Calculated properties

Within r²SCAN, CuFOTl in Ima2, #46 is found to have a density of 8.19 g/cm³, an energy above competing phases of 192 meV/atom, a cohesive energy of 3.55 eV/atom and a states at Fermi level of 0.03 per eV per atom.

CsF6P in R-3m, #166 was studied in PBE, where its net magnetic moment equals 0.00 μB per atom.

Within r²SCAN, BPSe3 in P213, #198 is found to have a density of 2.58 g/cm³, an energy above competing phases of 54 meV/atom and a cohesive energy of 3.57 eV/atom.

Within r2SCAN+rVV10, BaNaP in P63/mmc, #194 is found to have a formation energy of -0.94 eV per atom.

Within strained cells' levels (r2SCAN, without spin-orbit coupling), GeHKSn in P3m1, #156 (temperature: 300, bands: hse06, carriers: electrons, doping: 19) is found to have an electrons' deformation potential of 5.3 eV.

CSi in Cmmm, #65 (shear strain of +4.5% between the [010] and [100] directions) was studied in GFN1-xTB (tight binding), where its energy relative to the unstrained cell equals 1.309 meV/atom and its shear stress equals 0.621 GPa.

Within PET-OMat-S (machine-learned potential), zinc-blende BP in F-43m (+2.4% biaxial strain in the (001) plane) is found to have an energy relative to the unstrained cell of 14.00 meV/atom and a mean in-plane stress, positive in tension of 7.757 GPa.

CsNi3Sn5 in P4mm, #99 was studied in r²SCAN, where its density equals 6.30 g/cm³, its energy above competing phases equals 268 meV/atom, its cohesive energy equals 3.41 eV/atom and its states at Fermi level equals 0.33 per eV per atom.

Within r²SCAN, Na3As-type Na3Sb is found to have a hole mass (harmonic mean over directions) of 0.353 m_e.

BiTe3Y in R3m, #160 was studied in r2SCAN+rVV10, where its volume equals 34.5 Å³ per atom.

spinel CdLu2Se4 was studied in PBEsol, where its hole mass (harmonic mean over directions) equals 0.282 m_e.

AuLiSe in Cmcm, #63 was studied in HSE06, where its calculated band gap equals 2.36 eV.

C15 W2Zr was studied in r²SCAN, where its volume equals 18.5 Å³ per atom. In experiments on W2Zr (Fd-3m), the volume is 18.51 Å³/atom (diffraction).

Within r2SCAN, a crystal of CuGaSe2 grown at anion share 1, copper share 1 and a temperature of 950 °C, with magnesium doping of 10^16 per cm³ is found to have an acceptor level of 0.0408 eV.

NbO4Sc in I41md, #109 was studied in r²SCAN, where its bulk modulus equals 203 GPa.

L10 VIr in P4/mmm was studied in r²SCAN, where its largest atomic moment equals 0.67 μB, its magnetisation equals 0.00 T, its size of the spin polarisation at Fermi level equals 0.0 % and its lead of parallel spins over the best other order equals -15 meV per magnetic atom.